Calculated properties

- Mg4HgSe2Te3 (space group Imm2): HSEsol CBM effective mass 0.16 m_0
- V₅S₆ (space group P3̄1c, no. 163), 300 K: r²SCAN lattice thermal conductivity 9.9 W m-1 K-1, lattice thermal conductivity κ_pure of isotopically pure material 9.9 W m-1 K-1, lattice thermal conductivity κ_L for 100 nm grains 5.9 W m-1 K-1, lattice thermal diffusivity (D_lat) 4.4 mm²/s, C_V 2.24 MJ/(m³ K), anharmonic phonon line width in % of frequency (heat-capacity-weighted average) 0.81
- largely disordered Zr3Tc on amorphous Al2O3 with 7 O/nm² between them: r²SCAN with HSE06 band edges (remark: a learned potential made the glass; doubtful) p-type SBH 5.251 eV
- TiCoIrAl (space group Pmmm): PBEsol lowest zone-center optical phonon frequency (negative if imaginary) 139.0 1/cm
- Li3Ce2MnS6 (space group C2/m): r²SCAN electric field gradient (EFG) V_zz at manganese nuclei 0.53 ×10²¹ V/m², η of the EFG at Mn 0.07, absolute value of the nuclear quadrupole coupling constant of manganese 4.26 MHz, highest Mn NQR frequency 1.28 MHz
- Sr₂ScTaO₆ (space group P2₁/c, no. 14), interstitial H atom, growth conditions giving the lowest defect formation energy: r²SCAN with HSE06 band edges defect formation energy at the valence band maximum (q = +1) -1.64 eV, defect formation energy at the valence band maximum (q = -1) 6.60 eV
- La₂MgRh₃Si₄ (space group P4̄m2, no. 115): r²SCAN imaginary part of the interband dielectric function at 0.5 eV 73, imaginary part of the interband dielectric function at 0.75 eV 48, imaginary part of the interband dielectric function at 1 eV 31, imaginary part of the interband dielectric function at 1.25 eV 27, imaginary part of the interband dielectric function at 1.5 eV 16, imaginary part of the interband dielectric function at 2 eV 13
- ordered CaIn₂.₅Ga₀.₅ (space group I4/mmm, no. 139): r²SCAN elastic stiffness constant C11 80.7 GPa, elastic stiffness constant C12 23.0 GPa, elastic stiffness constant C13 27.1 GPa, elastic stiffness constant C33 70.6 GPa, elastic stiffness constant C44 29.0 GPa, elastic stiffness constant C66 23.4 GPa
- La₆GeAs₃Cl₂ (space group C2/m, no. 12): r²SCAN+rVV10 CIE L* 57, CIE 1976 a* coordinate 2, b* value -8, chroma in the CIE L*a*b* colour space 8
- BiSc₄Te₃ (space group Cmmm, no. 65): r²SCAN+rVV10 bismuth 6s occupation number per atom 1.7, centroid of the occupied Bi 6s PDOS (E_F = 0) -11.69 eV, bismuth 6p occupation number per atom 4.0, centroid of the occupied Bi 6p PDOS (E_F = 0) -3.09 eV, scandium 3d occupation number per atom 1.9, centroid of the occupied Sc 3d PDOS (E_F = 0) -2.78 eV
- Hf₃NbO (space group Pm3̄m, no. 221): r²SCAN (remark: has imaginary modes; without LO-TO splitting) maximum zone-center phonon frequency (no LO-TO splitting) 476 1/cm
- NiAsO₂ (space group R3̄m, no. 166): r²SCAN+U plasma frequency 5.11 eV, rms Fermi velocity ⟨v_F²⟩^(1/2) 7.39 ×10⁵ m/s, ρλ 15.0 ×10⁻¹⁶ Ω m², ħω_p,min 3.64 eV, largest principal value of ω_p 5.70 eV, ρλ product along the best axis 13.0 ×10⁻¹⁶ Ω m²
- MnRh₂O₆ (space group P4₂/mnm, no. 136): r²SCAN+U d ln μ/d ln V of the magnetic moment μ 1.33, incompressibility K 247 GPa
- NbV₂Ru₃ (space group Pmma, no. 51): r²SCAN V/N 14 Å^3/atom
- RuBiAsO (space group P4/nmm, no. 129): r²SCAN electric field gradient (EFG) V_zz at ruthenium nuclei 6.63 ×10²¹ V/m², η of the EFG at Ru 0.00, absolute value of the nuclear quadrupole coupling constant of ruthenium 73.7 MHz, highest Ru NQR frequency 22.1 MHz, electric field gradient (EFG) V_zz at bismuth nuclei -9.81 ×10²¹ V/m², η of the EFG at Bi 0.00
- CuAgCdGeTe₄ (space group C2, no. 5): TM (remark: doubtful: it includes the strain energy of another functional's geometry) mixing energy relative to Cu₂CdGeTe₄ and Ag₂CdGeTe₄ in the I4̄2m structure -1.499 meV per atom
- Mn₂CoIn (space group F4̄3m, no. 216), -1.5% (111) biaxial strain: optPBE-vdW (remark: not the ground state) near-Fermi-level density of states (DOS, window half-width ≈ 0.2 eV) 0.796 states/eV per atom, avg. Fermi velocity v_F 2.820 10⁵ m/s, spin polarisation near the Fermi level -36.11 %, maximum spin magnetic moment on a single atom 3.382 μB, strain-induced change in total energy 4.539 meV per atom, average in-plane stress (σ_xx + σ_yy)/2 (tensile > 0) -3.048 GPa
- CeSi (space group Pnma, no. 62), uniaxial strain ε = +0.8% along [010]: SevenNet-l3i5 (machine-learned potential) strain-induced change in total energy 0.272 meV per atom, uniaxial stress (+ tensile, − compressive) 0.467 GPa
- Sc₁₂Ni₆Al (space group Im3̄, no. 204): r²SCAN shear modulus G 35.8 GPa, Young's modulus 93.7 GPa, Poisson's ratio 0.31, crystallographic density D_x 4.21 g/cm3, incompressibility K 81.6 GPa, universal elastic anisotropy (A_U) 0.01
- CuTa₂O₆(100) surface (space group P1̄, no. 2), 14.6 Å slab: r²SCAN+rVV10 (remark: not the ground state) E_vac − E_CBM 5.1 eV
- K₂Mg(SeO₃)₂ (space group R3̄m, no. 166): r²SCAN absolute value of the nuclear quadrupole coupling constant of magnesium 1.44 MHz, highest Mg NQR frequency 0.433 MHz, electric field gradient (EFG) V_zz at selenium nuclei -34.6 ×10²¹ V/m², η of the EFG at Se 0.00, electric field gradient (EFG) V_zz at oxygen nuclei 13.6 ×10²¹ V/m², η of the EFG at O 0.01
- Fe₅Ni₇ (space group C2/m, no. 12): PET-OMat-S (machine-learned potential) E_form 0.0 eV/atom
- CaZnSnP₂ (space group P6₃mc, no. 186): r²SCAN+rVV10 crystallographic density D_x 4.21 g/cm3, E_compound − E_competing phases 37 meV per atom, energy of cohesion 3.58 eV/atom
- fluorite-type PtGa₂(211) surface (space group Fm3̄m, no. 225): r²SCAN γ_surf 1.2 J m⁻²
- monoclinic LaPO₄: r²SCAN shear modulus G 53.5 GPa, Young's modulus 139 GPa, Poisson's ratio 0.30, crystallographic density D_x 5.03 g/cm3, incompressibility K 113 GPa, universal elastic anisotropy (A_U) 0.58 [measured: shear modulus 53 GPa (monazite), Young's modulus 133 GPa (polycrystal), Poisson's ratio 0.28 (monazite), density 5.08 g/cm³ (monazite, calculated from cell), bulk modulus 99 GPa (monazite)]
- CsSrP (space group P4/nmm, no. 129): r²SCAN crystallographic density D_x 3.552 g/cm3, avg. NN distance r_NN 3.228 Å, unit-cell parameter a 5.379 Å, c-axis lattice parameter 8.127 Å, average Sr-site bond length (4 nearest neighbors) 3.062 Å
- SrPt3In2 (space group P6/mmm), on the lattice of SrPt3Al2: rev-vdW-DF2 lowest zone-center optical phonon frequency (negative if imaginary) 16.94 1/cm
- cubic ZrW₂(111)/cubic Au(111) stack: r²SCAN+rVV10 W_sep 4.35 J m⁻², shortest nearest-neighbour distance across the interface 2.65 Å, ΔΦ (ZrW₂ relative to Au) 0.0290 eV
- Ca5Ag5Zn2 (space group C2/m): r²SCAN average Bader volume of Ca 15.7 Å^3, average Bader volume of Ag 34.3 Å^3, average Bader volume of Zn 23.6 Å^3
- zinc-blende CdS (space group F4̄3m, no. 216), uniaxial strain ε = +3% along [110]: PET-OMat-S (machine-learned potential) V/N 26 Å^3/atom [measured: unstrained CdS (F-43m): volume 24.81 Å³/atom (diffraction)]
- MgPd8Sn2 (space group Immm): r²SCAN imaginary part of the interband dielectric function at 0.5 eV 47, imaginary part of the interband dielectric function at 0.75 eV 35, imaginary part of the interband dielectric function at 1 eV 35, imaginary part of the interband dielectric function at 1.25 eV 34, imaginary part of the interband dielectric function at 1.5 eV 25, imaginary part of the interband dielectric function at 2 eV 19
- orthorhombic Zn₂SnO₄(100) [spinel (110)] covered by cubic C(110): r²SCAN+rVV10 with HSE06 band edges band offset VBM(C) − VBM(Zn₂SnO₄) 1.19 eV, band offset CBM(C) − CBM(Zn₂SnO₄) 3.68 eV